I4/m Nb5Te4(110) on R-3m NaHoS2(10-14) by r²SCAN+rVV10 (remark: this method failed a lab check: work of separation) -> work of separation 0.37 J m-2
Au7 Ca2 Mg12 [#174] by r2SCAN -> C11 87.3 GPa, C12 50.9 GPa, C13 55.3 GPa, C33 67.7 GPa, C44 29.2 GPa
Mg2 O15 S1 Sn4 Zn6 [#8] by HSE06 -> lattice parameter a 10.69 Å, b-axis length 6.263 Å, lattice constant c 10.80 Å
MgCo6GaGe5 [P-6m2] by r2SCAN -> shear modulus G 86 GPa, E 215 GPa
Ge4S2SeTe [P4mm] by LDA (remark: without LO-TO splitting) -> ω_max(Γ) 258 cm-1
Cu4 Ga3 Pt1 Y2 [#115] by HSE12s -> DOS within ~0.4 eV of EF 0.429 states/eV per atom
Ba1 Pd1 Pt1 Sb2 [#139] by r2SCAN -> total e–ph coupling constant 0.44, proportion of the total e-ph coupling strength λ carried by the three lowest-lying branches 23 %, superconducting transition temperature 0.35 K, superconducting critical temperature Tc (anisotropic calculation) 0.40 K, superconducting transition temperature from the McMillan formula 0.41 K, Allen–Dynes Tc 0.41 K
Fe8 Sc3 W1 [#160] by r2SCAN -> 3d-projected local density of states at the Fermi level per eV per scandium atom 0.27, 5d-projected local density of states at the Fermi level per eV per tungsten atom 1.15, 3d-projected local density of states at the Fermi level per eV per iron atom 0.42
rock-salt CsF [Fm-3m], +1.5% biaxial strain in the (001) plane by vdW-DF2 -> computed Eg^dir 5.250 eV
Ta0.6Sc0.4O2.1 on a 4H-SiC substrate by r²SCAN with hybrid band edges (remark: a learned potential made the glass) -> valence-band offset ΔEv (barrier for holes) 2.132 eV
CuGa3As2Te2 [P-4m2], Si on Ga's site, site 1d at 0 0 0.5, in the growth that favours it most by r²SCAN+rVV10 with HSE06 band edges -> formation energy for EF in the middle of the band gap 0.70 eV
Ag2 P3 [#12], small hole polaron by r2SCAN (remark: no self-trapped carrier was found) -> self-trapping energy EST 0.00 eV
Ga2 S1 Se3 Zn1 [#1] by r2SCAN (remark: signs depend on the cell's orientation) -> d21 -0.4 pC/N, d22 0.5 pC/N, d23 -0.1 pC/N, d24 0.1 pC/N, d25 -1.5 pC/N, d26 -0.3 pC/N
Cs2 In1 P2 Rb1 [#72], antisite In on the Rb sublattice by r²SCAN+rVV10 with HSE06 band edges -> 300 K emission peak width (FWHM) for capture of a CBM electron by the +1 charge state 0.32 eV
B1 Co4 Ho1 [#191] by r2SCAN -> E_form -0.24 eV/atom
Co1 Ge4 Hf2 Ti1 V4 [#38], at 15 GPa by optB86b-vdW -> DOS within ~0.4 eV of EF 0.715 states/eV per atom
Al2 Cs1 Cu1 Te4 [#46] by r²SCAN+rVV10 -> volume per atom 36.8 A^3/atom
ordered Ga0.2Al0.8N [#44] by r2SCAN -> magnetization M 0.00 μ_B/atom
Ba4 O12 Ta2 W1 [#160] by r2SCAN -> largest component of the Pockels tensor 5.68 pm/V, max. electro-optic FOM (n³r) 53.0 pm/V, maximum n³r/ε with ε along the applied field 0.98 pm/V
Ba1 Mn2 P2 [#139], 600 K by r2SCAN -> cubic anharmonic force as a percentage of the harmonic force at classical thermal displacements 27, percent 4-phonon contribution to τ⁻¹ of heat-carrying phonons 18, coherence contribution to lattice thermal conductivity in percent 3
BiSeI (bismuth selenoiodide) [#62], using the r2SCAN-rVV10 relaxed structure by G₀W₀@r²SCAN -> computed smallest valence-to-conduction band separation at the same k-point 2.35 eV; vs experimental value: BiSeI (Pnma): smallest direct gap = 1.39 eV (film, room-temperature photoluminescence peak)
Rh2IrInB [P4/mmm] by r2SCAN -> real dielectric function ε1(633 nm) 3.0, imaginary relative permittivity (2nk) at 633 nm 36
Se1 Sn1 Sr2 Te3 [#40] by r2SCAN -> lowest zone-centre optic mode frequency (negative when imaginary) 33.98 cm-1
C7H6BrN3O [#2] by r²SCAN+rVV10 -> Pugh's ratio B/G 2.42, longitudinal sound velocity vL 3.53 km s⁻¹, speed of sound (transverse waves) 1.82 km s⁻¹, average sound velocity 2.04 km s⁻¹, Debye temperature (ΘD) 279 K, amorphous limit of the lattice thermal conductivity 0.84 W/(m K)